First-principles data

PBE predicts that Ca6Pt3Sn in P6_3mc has a ρ of 5.96 g/cm³, a cohesive energy (E_coh) of 3.87 eV atom⁻¹ and a Fermi-level density of states of 0.49 per eV per atom. As measured, Ta (Im-3m) has a volume of 18.01 Å³/atom (diffraction). PBE gives tantalum (Ta) in Im-3m a V/N of 18 Å^3/atom. isotropic Eliashberg theory in r²SCAN gives KCu4Se3 in P4/mmm an isotropic Migdal–Eliashberg critical temperature of 0.0 K. Measurements on RbF (Fm-3m) find an optical gap of 9.5 eV (lowest absorption peak). HSE06 predicts that rubidium fluoride (RbF) in F-43m has a calculated VBM–CBM gap of 6.6 eV. r2SCAN gives BaPtIn3 in I4mm a K_0 of 59 GPa. In the lab, NbAs (I41md) at ambient pressure shows a volume of 17.39 Å³/atom (diffraction). PBE gives niobium arsenide (NbAs) in I4_1md (at a pressure of 10 GPa) a V/N of 17 Å^3/atom. r2SCAN predicts that CaTi4CN4 in R-3m has a formation energy per atom of -1.6 eV atom⁻¹. r²SCAN+D4 gives In4Se3S in P3m1 a CBM effective mass of 0.14 m₀. PBEsol gives W4Mo in R-3m a basal-plane ρ_e-ph at 300 K of 5.454 uOhm cm, a c-axis resistivity due to electron-phonon scattering at 300 K of 5.409 uOhm cm, an EPC constant λ of 0.304 and an electron mean free path λ (300 K) of 15.83 nm. r2SCAN predicts that Rb2SrS4 in I-42d has a V/N of 31 Å^3/atom. r2SCAN gives MnNiZn in I4mm a ρ of 7.81 g/cm³, a formation energy with respect to competing phases of 19 meV atom⁻¹, a cohesive energy (E_coh) of 3.33 eV atom⁻¹ and a Fermi-level density of states of 0.46 per eV per atom. PET-OMAD-S (machine-learned potential) gives AlBNSb in R3m a V/N of 14 Å^3/atom.